Q: What does r2SCAN give for B2 TiIr?
A: The volume is 15 Å³ per atom.
In experiments on TiIr (P4/mmm), the volume is 14.74 Å³/atom (diffraction).

Task: estimate the r2SCAN result for FeAl2 (space group Cmcm, No. 63).
Answer: volume 13 Å³ per atom

Task: estimate the revTPSS result for U3Si (space group I4/mcm, No. 140).
Answer: volume 18 Å³ per atom
In experiments on U3Si (I4/mcm), the volume is 19.77 Å³/atom (diffraction).

Task: estimate the r2SCAN+rVV10 result for BaN2Br2 (space group P-3m1, No. 164).
Answer: volume 33 Å³ per atom

Task: estimate the PBEsol result for ordered Ti0.5Hf0.5 (space group Pmma, No. 51).
Answer: volume 19 Å³ per atom

Q: What does r2SCAN+D4 give for BiGeTe3 (space group R-3, No. 148)?
A: The volume is 34 Å³ per atom.

Task: estimate the r2SCAN+rVV10 result for GeSi2As3 (space group C2/m, No. 12).
Answer: volume 23 Å³ per atom

Task: estimate the PBEsol result for Ti4Co2AgIn4 (space group P2/m, No. 10) (-1.2% biaxial strain parallel to (001)).
Answer: volume 17 Å³ per atom